Simulation summary

Zr2Ni9Ga [P4/mmm]; r²SCAN; nearest neighbours (Ni–Ga) 2.48 Å; nearest neighbours (Ni–Ni) 2.48 Å; nearest neighbours (Zr–Ni) 2.60 Å
PbNb2O6 [C2/m]; HSE; lowest optical phonon at the zone centre (negative if imaginary) 47.39 cm⁻¹
hexagonal InGaO3; r²SCAN; highest polar longitudinal frequency 667 cm-1
Na2LiRhH6 [P-3m1]; MACE-MPA-0 (machine-learned potential); formation energy -0.43 eV per atom
SrCl2·6H2O [P321]; r2SCAN+rVV10; volume 10.3 Å³ per atom [measured: volume = 10.78 Å³/atom (diffraction)]
BaZrSe3 [Pnma]; r2SCAN+rVV10; energy above hull 27 meV/atom; cohesive energy 5.20 eV/atom; density 5.50 g/cm³
MgCdO2 [R-3m]; r²SCAN; rms displacement along one axis at 0 K (Mg) 0.050 Å; rms displacement along one axis at 0 K (Cd) 0.035 Å; rms displacement along one axis at 0 K (O) 0.055 Å
Ag4CdGe2S7 [Cc], neutral germanium-site vacancy (VGe), lattice site 4a (0.14 0.18 0.71), μ_Ge at the Ge-rich limit; r²SCAN; change of net moment 0.0 μB
Pd [R-3m]; r²SCAN; shear modulus 55.3 GPa; Young's modulus 151 GPa; Poisson ratio 0.36; density 11.8 g/cm³; hydrostatic bulk modulus 184 GPa; universal anisotropy index 0.53 [measured: Pd (Fm-3m): Poisson's ratio = 0.393 (polycrystal, static optical interferometry); Pd (cubic, Fm-3m): density = 12.02 g/cm³ (293 K); Pd (fcc, Fm-3m): shear modulus = 44 GPa, Young's modulus = 123 GPa, bulk modulus = 187 GPa]
Pnma ScAlO3(001) on F-43m InAs(110); r2SCAN+rVV10 with HSE06 band edges; valence offset (film less substrate) -2.86 eV; conduction offset (film less substrate) 3.38 eV
Ni3In2Ge [P6/mmm], -2.4% isotropic strain within the (11-20) plane; PET-MAD-S 1.6 (machine-learned potential); lowest optical phonon at the zone centre (negative if imaginary) 46.47 cm⁻¹
Na2LiP [P6_3/mmc]; HSE; calculated least direct gap 1.54 eV; calculated band gap with spin-orbit coupling 1.52 eV
Rh3Ni3Ru2Al8 [P4mm]; GGA-PBEsol; formation energy -0.85 eV per atom
Ba5Sb4 [Cmce], electrons as charge carriers; HSE06 with spin–orbit coupling; highest power factor over relaxation time (300 K) 23 ×10¹⁰ W/(m K² s); highest power factor over relaxation time (600 K) 33 ×10¹⁰ W/(m K² s); highest power factor over relaxation time (900 K) 36 ×10¹⁰ W/(m K² s)
Zr3GaN [Cmcm], [001] axis strained uniaxially by -1%; r²SCAN; volume 17.1 Å³ per atom
KPbFe2I8 [P1]; r2SCAN+U+rVV10; nearest neighbours (Fe–I) 2.54 Å; nearest neighbours (Pb–I) 3.10 Å; nearest neighbours (K–I) 3.68 Å